Calculated properties

Ga1 Sc1 in Cmcm, #63
functional: r2SCAN
remark: the magnetic order is undecided
largest atomic moment: 0.10 μB
magnetisation: 0.05 T
size of the spin polarisation at Fermi level: 24 %
lead of parallel spins over the best other order: 2 meV per magnetic atom

In2W2O5 in P21/c
functional: r²SCAN+rVV10
remark: the magnetic order is undecided
largest atomic moment: 0.06 μB
magnetisation: 0.01 T
size of the spin polarisation at Fermi level: 15 %

Ga8 Pd16 Ru1 Zr7 in Fm-3m, #225
functional: r2SCAN
largest atomic moment: 1.38 μB
magnetisation: 0.03 T
size of the spin polarisation at Fermi level: 8 %
lead of parallel spins over the best other order: 27 meV per magnetic atom

Ce9 Cu2 O20 in I4_1/a, #88
functional: r²SCAN+U
remark: the magnetic order is undecided
largest atomic moment: 0.61 μB
magnetisation: 0.00 T
lead of parallel spins over the best other order: -1 meV per magnetic atom

Co7Ni8Ga in P4/mmm
functional: r2SCAN
largest atomic moment: 2.02 μB
size of the spin polarisation at Fermi level: 55 %
lead of parallel spins over the best other order: 12 meV per magnetic atom

half-Heusler MnPtSb
functional: r2SCAN
largest atomic moment: 4.12 μB
magnetisation: 0.81 T
size of the spin polarisation at Fermi level: 43 %
lead of parallel spins over the best other order: 125 meV per magnetic atom
experiment: ordered moment = 4.02 μB (for Mn, XMCD sum rules), saturation magnetisation = 0.691 T (bulk value, approximate)

CrMoSe2S2 in Pmc21
functional: r²SCAN+rVV10
largest atomic moment: 1.71 μB
magnetisation: 0.00 T
lead of parallel spins over the best other order: -177 meV per magnetic atom

Ca1 O10 P2 V2 in Fdd2, #43
functional: r²SCAN+U
remark: the magnetic order is undecided
largest atomic moment: 0.75 μB
magnetisation: 0.14 T
lead of parallel spins over the best other order: 0.0 meV per magnetic atom
experiment: ordered moment = 0.9 μB (powder, for V, 1.8 K, saturation magnetization per V)